Computed values

compound & symmetry & system & functional & remark & result & measured \\
\hline
Ti2Co3 & I4/mmm, no. 139 & - & DFT-r2SCAN & - & ΔE_f -0.31 eV atom⁻¹ & - \\
VMoP2 & Imm2, no. 44 & - & PET-MAD-S 1.6 (machine-learned potential) & - & polycrystalline shear modulus in the Voigt-Reuss-Hill approximation 109.6 GPa; polycrystalline Young's modulus (Hill) 274.2 GPa; ν_VRH 0.251; polycrystalline longitudinal sound velocity 7.251 km/s; speed of sound (shear waves, polycrystal) 4.180 km/s; Debye temperature derived from elastic moduli 575.8 K & - \\
RhPt6Au & C2/m, no. 12 & - & DFT-r2SCAN & - & calculated energy gap 0.00 eV & - \\
3R-Lu2CCl2 & - & - & r2SCAN and r2SCAN+rVV10 & - & static dielectric constant 21.0 & - \\
La3Ag2Al4 & C2/m, no. 12 & - & DFT-r2SCAN & - & ε_1 at 633 nm -2.5; imaginary dielectric function ε_2(633 nm) 23 & - \\
Sc4RuIr & P4/mmm, no. 123 & - & DFT-r2SCAN & - & DOS at the Fermi level (SOC included) 0.64 per eV per atom; cohesive energy with SOC 5.36 eV atom⁻¹ & - \\
Ag2SnAsP & P2/m, no. 10 & 1/1 superlattice & DFT-PBEsol & doubtful: the k-mesh, or the interpolation on it, may be too coarse & D(E) averaged from about 0.4 eV below to about 0.4 eV above E_F 0.399 states/eV per atom & - \\
NiIrP & F-43m, no. 216 & - & DFT-HSE06 & - & calculated band-gap energy (incl. SOC) 0.00 eV & - \\
S2Cl2 & Fdd2, no. 43 & - & r2SCAN+rVV10 & - & S 3p orbital occupancy per atom 3.8; Cl 3p orbital occupancy per atom 5.2; centre of gravity of the occupied Cl 3p states with respect to the top of the valence band -2.49 eV & - \\
P2Se & P21/m & at 600 K & r2SCAN+rVV10 & - & median phonon MFP for thermal transport 18 nm; median velocity of the phonons responsible for heat conduction 2.5 km/s; median phonon lifetime (heat-carrying modes) 6.0 ps & - \\
ScTiAg4(1 1 0) surface & P4/mmm, no. 123 & slab thickness = 9.7 Å & DFT-PBEsol & - & net spin moment 0.17 μB/atom & - \\
MgCuAu3 & C2/c, no. 15 & - & DFT-r2SCAN & - & atomic volume 16.2 Å³ per atom & - \\
La4V5Si4O22 & P-1, no. 2 & - & r2SCAN+U & - & average Bader charge of La 2.23 e; average Bader charge of V 2.02 e; average Bader charge of Si 3.33 e; average Bader charge of O -1.47 e & - \\
CsScO2 & P4/nmm & (001) surface & DFT-r2SCAN & - & surface energy γ 0.10 J/m^2 & - \\
Fr2LiCeBr6 & Fm-3m, no. 225 & - & r2SCAN+U & - & centroid of the Fr-projected phonon DOS 33 cm-1; centroid of the Li-projected phonon DOS 184 cm-1; centroid of the Ce-projected phonon DOS 114 cm-1; centroid of the Br-projected phonon DOS 80 cm-1 & - \\
LiCoGa5 & P4/mmm, no. 123 & - & DFT-r2SCAN & - & CIELAB lightness L* 82; a* value 2; CIELAB yellow-blue coordinate b* 0.00; chroma C* 2 & - \\
Ba3Te2 & R-3m, no. 166 & - & r2SCAN+rVV10 & - & calculated energy gap 0.00 eV & - \\
gallium antimonide with a Ta0.9La0.1O2.4 overlayer & - & - & dielectric-dependent PBE0 & a learned potential made the glass; this method failed its lab check & calculated dielectric film band gap (E_g) 5.572 eV & - \\
BaSrAg2In2 & P-3m1, no. 164 & - & DFT-r2SCAN & - & principal EFG component V_zz at the Ba site -5.41 ×10²¹ V/m²; EFG asymmetry parameter η at the Ba site 0.00; magnitude of the Ba quadrupole coupling constant 30.9 MHz; highest Ba NQR frequency 15.4 MHz; principal EFG component V_zz at the Ag site 8.53 ×10²¹ V/m²; EFG asymmetry parameter η at the Ag site 0.00 & - \\
In2SbAs & P-4m2, no. 115 & neutral In vacancy, In-rich & r2SCAN+rVV10 & - & formation energy before relaxation 3.62 eV & - \\
MgBeSe2 & I-42d, no. 122 & Br replacing Se, Δμ at the growth limit of lowest defect ΔH_f & r2SCAN with HSE06 band edges & further charges may be stable & defect formation energy ΔH_D,q (q = +1, E_F = E_V) -1.17 eV; defect formation energy ΔH_D,q (q = -1, E_F = E_V) 5.76 eV & - \\
Al4CO4 & Cmc21, no. 36 & - & DFT (LDA) & - & atomic volume 12.1 Å³ per atom & volume = 12.46 Å³/atom (diffraction) \\
Sc4Pd2CuAg & R-3m, no. 166 & - & DFT-r2SCAN & - & Sc 3d orbital occupancy per atom 1.8; Sc 3d-band center vs. E_F (occupied states) -2.08 eV; Pd 4d orbital occupancy per atom 9.3; Pd 4d-band center vs. E_F (occupied states) -3.64 eV; Cu 3d orbital occupancy per atom 9.7; Cu 3d-band center vs. E_F (occupied states) -3.32 eV & - \\
AgAsO2(0 0 1) surface & C2, no. 5 & - & DFT-r2SCAN & - & surface energy γ 0.35 J/m^2 & - \\
Mg2RuGa3 & R-3m, no. 166 & - & PET-OMat-S (machine-learned potential) & - & atomic volume 17.0 Å³ per atom & - \\
SnPbC2 & P3m1, no. 156 & - & DFT (LDA) & - & D(E) averaged from about 0.4 eV below to about 0.4 eV above E_F 0.168 states/eV per atom & - \\
V3GaC2(10-10) surface & P63/mmc, no. 194 & terminated by 0.5 Ga (out of VGa) over V (out of VC), C (out of VC), VGa0.5 (out of VGa) and VC & DFT-r2SCAN & - & half the trace of the surface stress tensor (tensile positive) 2.0 N/m & - \\
Cs2Pd2PtSe4 & Fmmm & +1.5% biaxial strain in the (010) plane, other dimensions held & DFT-r2SCAN & without LO-TO splitting & ω_max(Γ) 233 cm-1 & - \\
Sr3CuFe2O8 & Pmm2, no. 25 & - & r2SCAN+U & - & calculated energy gap 0.00 eV & - \\
YZnAl2 & Cmcm, no. 63 & - & DFT-r2SCAN & - & unscreened plasma frequency 4.01 eV; square root of the mean-square Fermi velocity 4.53 ×10⁵ m/s; interconnect figure of merit ρλ 15.1 ×10⁻¹⁶ Ω m²; smallest principal plasma frequency 3.86 eV; largest principal plasma frequency 4.26 eV; ρ × λ (best axis) 14.0 ×10⁻¹⁶ Ω m² & - \\
NbBr4 & C2/m, no. 12 & hole carriers & r2SCAN+SOC & The undoped crystal's own electrons and holes change the coefficient by 10 μV/K or more up to 10¹⁸ per cm³ at 600 K and up to 10¹⁹ at 900 K, and the second set's often at heavier doping and lower temperature too. Those values, of which some even have their sign reversed, hang on the gap, and on giving electrons and holes the same relaxation time. r2SCAN usually makes a gap too narrow. HSE06 gives these bands a gap of 1.75 eV; The holes are so heavy that they may hop rather than move in bands, which the calculation assumes & peak thermoelectric power factor per relaxation time at 300 K 4.3 ×10¹⁰ W/(m K² s); peak thermoelectric power factor per relaxation time at 600 K 2.6 ×10¹⁰ W/(m K² s); peak thermoelectric power factor per relaxation time at 900 K 2.8 ×10¹⁰ W/(m K² s) & - \\
Ba2BiZnO6 & Fm-3m, no. 225 & - & DFT-HSE06 & - & calculated bandgap E_g for a single spin orientation 1.63 eV & - \\